When MgO$_6$Pb$_2$Te [Fm-3m, No. 225] (element: Pb) is calculated with PBEsol, harmonic, the PBEsol frequency of the lowest zone-center optical mode (imaginary given as negative) is -117 cm-1, the ω$_{max}$(Γ) (PBEsol, no NAC) is 753 cm-1, the lowest phonon frequency at cell-doubling q-points (PBEsol, negative if imaginary) is -101 cm-1, the largest imaginary phonon frequency from PBEsol (shown as negative, 0 if none) is -117 cm-1, the PBEsol highest phonon frequency ω$_{max}$ is 753 cm-1 and the ω$_{tilt}$ of the octahedra (PBEsol, negative if imaginary) is -117 cm-1. Experimentally, it has a highest zone-centre phonon of 761 cm⁻¹ (powder, Raman). We ran PBEsol, harmonic on BiLa$_4$Si$_2$ [I-42d, No. 122] and found that its PBEsol frequency of the lowest zone-center optical mode (imaginary given as negative) is 50 cm-1, its ω$_{max}$(Γ) (PBEsol, no NAC) is 248 cm-1, its lowest phonon frequency at cell-doubling q-points (PBEsol, negative if imaginary) is 38 cm-1, its largest imaginary phonon frequency from PBEsol (shown as negative, 0 if none) is 0 cm-1, its PBEsol highest phonon frequency ω$_{max}$ is 252 cm-1 and its centroid of the PBEsol phonon density of states is 119 cm-1. We ran PBEsol, harmonic on ClNbO$_4$ [Cc, No. 9] and found that its PBEsol frequency of the lowest zone-center optical mode (imaginary given as negative) is 51 cm-1, its ω$_{max}$(Γ) (PBEsol, no NAC) is 952 cm-1, its lowest phonon frequency at cell-doubling q-points (PBEsol, negative if imaginary) is -9 cm-1 and its PBEsol highest phonon frequency ω$_{max}$ is 952 cm-1. When Li$_7$P$_5$ [I-42m, No. 121] is calculated with PBEsol, harmonic, the PBEsol frequency of the lowest zone-center optical mode (imaginary given as negative) is 153 cm-1, the ω$_{max}$(Γ) (PBEsol, no NAC) is 494 cm-1, the lowest phonon frequency at cell-doubling q-points (PBEsol, negative if imaginary) is 89 cm-1, the largest imaginary phonon frequency from PBEsol (shown as negative, 0 if none) is 0 cm-1, the PBEsol highest phonon frequency ω$_{max}$ is 496 cm-1 and the centroid of the PBEsol phonon density of states is 301 cm-1. When rock-salt ZrN [Fm-3m] is calculated with PBEsol, harmonic, the PBEsol frequency of the lowest zone-center optical mode (imaginary given as negative) is 500 cm-1, the ω$_{max}$(Γ) (PBEsol, no NAC) is 500 cm-1, the lowest phonon frequency at cell-doubling q-points (PBEsol, negative if imaginary) is 164 cm-1, the largest imaginary phonon frequency from PBEsol (shown as negative, 0 if none) is 0 cm-1, the PBEsol highest phonon frequency ω$_{max}$ is 525 cm-1 and the centroid of the PBEsol phonon density of states is 338 cm-1. We ran PBEsol, harmonic on bismuth(V) fluoride [P4/nbm, No. 125] and found that its PBEsol frequency of the lowest zone-center optical mode (imaginary given as negative) is -275 cm-1, its ω$_{max}$(Γ) (PBEsol, no NAC) is 470 cm-1, its lowest phonon frequency at cell-doubling q-points (PBEsol, negative if imaginary) is -198 cm-1, its largest imaginary phonon frequency from PBEsol (shown as negative, 0 if none) is -275 cm-1 and its PBEsol highest phonon frequency ω$_{max}$ is 470 cm-1. In experiments on BiF5 (I4/m), the highest zone-centre phonon is 618 cm⁻¹ (powder, 293 K, infrared spectroscopy). We ran PBEsol, harmonic on O3-NaO$_2$Sc [R-3m, No. 166] and found that its PBEsol frequency of the lowest zone-center optical mode (imaginary given as negative) is 165 cm-1, its ω$_{max}$(Γ) (PBEsol, no NAC) is 528 cm-1, its lowest phonon frequency at cell-doubling q-points (PBEsol, negative if imaginary) is 85 cm-1, its largest imaginary phonon frequency from PBEsol (shown as negative, 0 if none) is 0 cm-1, its PBEsol highest phonon frequency ω$_{max}$ is 641 cm-1 and its centroid of the PBEsol phonon density of states is 324 cm-1. We ran PBEsol, harmonic on NaGaO2 [R-3m] and found that its PBEsol frequency of the lowest zone-center optical mode (imaginary given as negative) is 169 cm-1, its ω$_{max}$(Γ) (PBEsol, no NAC) is 554 cm-1, its lowest phonon frequency at cell-doubling q-points (PBEsol, negative if imaginary) is 77 cm-1, its largest imaginary phonon frequency from PBEsol (shown as negative, 0 if none) is 0 cm-1, its PBEsol highest phonon frequency ω$_{max}$ is 605 cm-1 and its centroid of the PBEsol phonon density of states is 327 cm-1.